Simulation summary

Calculations on tetragonal FeTi4 in I4/m with HSEsol yield a V/N of 15 Å3/atom.
With PBEsol, we obtain for hexagonal Ag3Ru in P-6m2 a V/N of 16 Å3/atom.
Calculations on monoclinic Hg3S2Te in Cc (atomic ordering with Cc symmetry) with r2SCAN yield a V/N of 29 Å3/atom.
With rev-vdW-DF2, we obtain for rhombohedral AsP3 in R3m (under biaxial strain of -2.25% in the (0001) plane) (remark: doubtful: it relaxed to a cell whose proportions differ from the given one's by over 8%) a V/N of 21 Å3/atom.
With r²SCAN+SOC, we obtain for tetragonal Br5Cs2In in P4/mmm a V/N of 42 Å3/atom.
Calculations on cubic As4Si11 in F-43m with r2SCAN yield a V/N of 21 Å3/atom.
With GFN1-xTB (tight binding), we obtain for Sn3Ge8Si in P3m1 a V/N of 26 Å3/atom.
With PET-OMat-S (machine-learned potential), we obtain for tetragonal AuNi2Zn in I4/mmm (under biaxial strain of -0.75% in the (001) plane) a V/N of 13 Å3/atom.
With PBEsol, we obtain for AlGa3SnSb2Te in Cm a V/N of 29 Å3/atom.
Calculations on rhombohedral ordered Y2CSe0.5S0.5 in R3m (2/2 superlattice) with HSE06 yield a V/N of 20 Å3/atom.
With HSE06+D3, we obtain for monoclinic KC6O3NH4 in P21/c a V/N of 10 Å3/atom.
Calculations on monoclinic Ag3Cu5 in Cm with HSE06 yield a V/N of 14 Å3/atom.
Calculations on LiPdAu6 in I4/mmm with r2SCAN yield a V/N of 17 Å3/atom.
Calculations on trigonal Mg5PbS4Se2 in P3m1 with PBEsol yield a V/N of 25 Å3/atom.
Calculations on KZn2GaSe4 in I-4 with MACE-MPA-0 (machine-learned potential) yield a V/N of 28 Å3/atom.
With MACE-MPA-0 (machine-learned potential), we obtain for cubic CuRuScZr in F-43m a V/N of 17 Å3/atom.
With HSE06, we obtain for pyrochlore Lu2O7V2 a V/N of 11 Å3/atom.
With r²SCAN+U, we obtain for triclinic FFeO4Se in P-1 a V/N of 13 Å3/atom.
With r2SCAN, we obtain for AuZnSb in F-43m a V/N of 22 Å3/atom.
Experiment gives unstrained NbSi2 (P6222) a volume of 14.60 Å³/atom (diffraction). With r2SCAN, we obtain for C40 NbSi2 in P6222 (+3% biaxial strain in the (10-10) plane) a V/N of 15 Å3/atom.
With PBEsol, we obtain for CrAu6In in P4/mmm (spins alternating (100) planes) a V/N of 17 Å3/atom.
Calculations on hexagonal Ni2SbSn in P-6m2 with vdW-DF2 yield a V/N of 20 Å3/atom.
With r2SCAN, we obtain for Ta20Os7Au3 in Amm2 a V/N of 17 Å3/atom.
Calculations on Na2BrCl in Cmmm with AM05 yield a V/N of 35 Å3/atom.